Calculated properties

Within r2SCAN+rVV10 with HSE06 band edges, the point defect Sb_Mo in MoO3-II (P21/m) is found to have a (0/-1) acceptor level above the valence band of 2.06 eV and a (0/-1) acceptor level below the conduction band of 1.22 eV.
Within r2SCAN, the CuGe2(111) surface (Fm-3m) is found to have a surface energy of 0.6 J m⁻².
Within r2SCAN with HSE06 band edges, the point defect V_Ca in sphene (CaTiSiO5) (C2/c) (optimal growth conditions for forming the defect) is found to have a formation energy with the Fermi level at midgap of 1.66 eV.
Within r2SCAN + SOC, electrons in AgInGeS4 (I-4) is found to have a (PF/τ)_max (300 K) of 2.1 ×10¹⁰ W/(m K² s), a (PF/τ)_max (600 K) of 5.5 ×10¹⁰ W/(m K² s) and a (PF/τ)_max (900 K) of 9.7 ×10¹⁰ W/(m K² s).
Ba3Si2B6O16 (P-1) (at a temperature of 600 K) was studied in r2SCAN, where its κL equals 2.1 W/m-K, its isotope-pure lattice thermal conductivity (LTC) equals 2.2 W/m-K, its polycrystalline lattice thermal conductivity (100 nm grain size) equals 2.0 W/m-K, its thermal diffusivity α (lattice only) equals 0.72 mm²/s, its volumetric heat capacity at constant volume equals 2.99 MJ/(m³ K) and its heat-capacity-weighted relative anharmonic linewidth (% of phonon frequency) equals 3.4.
Within PBEsol, ZnTiF6 (Fm-3m) (at 12 GPa) is found to have a volume per atom of 13 Å³ per atom.
Rb2HfF6 (P-3m1) was studied in r2SCAN, where its F_vib including zero-point energy at 50 K equals 38 meV atom⁻¹, its F_vib including zero-point energy at 100 K equals 33 meV atom⁻¹, its F_vib including zero-point energy at 200 K equals 12 meV atom⁻¹, its F_vib including zero-point energy at 298 K equals -19 meV atom⁻¹, its F_vib including zero-point energy at 600 K equals -155 meV atom⁻¹ and its F_vib including zero-point energy at 1000 K equals -393 meV atom⁻¹.
Ag3Rh(PO4)2 (C2/m) was studied in r2SCAN, where its energy above the hull (EAH) equals 2 meV atom⁻¹, its cohesive energy equals 4.55 eV atom⁻¹ and its theoretical density equals 6.15 g/cm³.
Within r2SCAN+rVV10, Rb2KTl3Cl6 (C2/m) is found to have an electron DOS effective mass of 0.50 m_e, an effective density of states in the conduction band at 300 K of 8.8e+18 per cm³, a CB1–CB2 separation of 0.47 eV, a mh* of 6.4 m_e, a hole density-of-states effective mass of 12 m_e and an effective density of states at the valence band edge at 300 K of 9.9e+20 per cm³.
LaZn2Ga4 (Cmmm) was studied in r2SCAN, where its volume per atom equals 19 Å³ per atom.
The Re_Mo–H_i pair in molybdenite (MoS2) (P63/mmc) was studied in r2SCAN, where its metastable (+2/+1) double donor level above the valence band equals 0.10 eV and its metastable (+1/0) donor level above the valence band equals 0.10 eV.
Within r2SCAN, the (101) surface of Ca3InP3 (Pnma) (ending in Ca over Ca, P and P, from the bulk band edges) is found to have a surface IP of 2.8 eV.
Within r2SCAN, AmMoO6 (P21/c) is found to have a formation energy per atom of -2.1 eV atom⁻¹.
Within r2SCAN, CuPS3 (P42/mnm) (at 600 K) is found to have a κL of 1.5 W/m-K, an isotope-pure lattice thermal conductivity (LTC) of 1.5 W/m-K, a polycrystalline lattice thermal conductivity (100 nm grain size) of 1.1 W/m-K, a thermal diffusivity α (lattice only) of 0.81 mm²/s, a volumetric heat capacity at constant volume of 1.88 MJ/(m³ K) and a heat-capacity-weighted relative anharmonic linewidth (% of phonon frequency) of 7.6.
Within r2SCAN, NbPd2Zn (P4/mmm) is found to have a compression modulus of 183 GPa.
the AuAl8(001) surface (I4/mmm) (film 4.0 angstroms in thickness) was studied in LDA (remark: doubtful: it includes the strain energy of another functional's geometry), where its surface energy equals 1.1 J m⁻².
Within r2SCAN, TmAu (Cmcm) (remark: 4f levels left out) is found to have a calculated E_gap with SO coupling of 0.00 eV.
Within SevenNet-0+D3(BJ) (machine-learned potential), ordered GaTe0.125Se0.5S0.375 (P3m1) (at 1 GPa) is found to have a volume per atom of 23 Å³ per atom.
L12 Ni3Ge was studied in LDA, where its lowest optical-branch frequency at the BZ center (negative for an imaginary mode) equals 173.8 cm^-1.
Within r2SCAN, YPt4Au (F-43m) is found to have an interband contribution to ε2 at 0.5 eV of 42, an interband contribution to ε2 at 0.75 eV of 32, an interband contribution to ε2 at 1 eV of 43, an interband contribution to ε2 at 1.25 eV of 32, an interband contribution to ε2 at 1.5 eV of 24 and an interband contribution to ε2 at 2 eV of 19.
Within r2SCAN, chalcopyrite MgSiP2 (+2% axial strain in the [110] direction) is found to have a calculated bandgap of 1.5 eV. Experiment gives unstrained MgSiP2 (I-42d) a band gap of 2.2 eV.
SrSiO3 (P-1) was studied in r2SCAN, where its CBM effective mass equals 0.49 m_e.
La3Cu2GaO9 (P-3c1) was studied in r2SCAN+U, where its compression modulus equals 175 GPa.
Within r2SCAN+rVV10, Tl5SeBr2F (Cmc21) is found to have an energy above the hull (EAH) of 33 meV atom⁻¹, a cohesive energy of 2.99 eV atom⁻¹, a theoretical density of 7.96 g/cm³ and a formation energy with SOC of -0.881 eV atom⁻¹.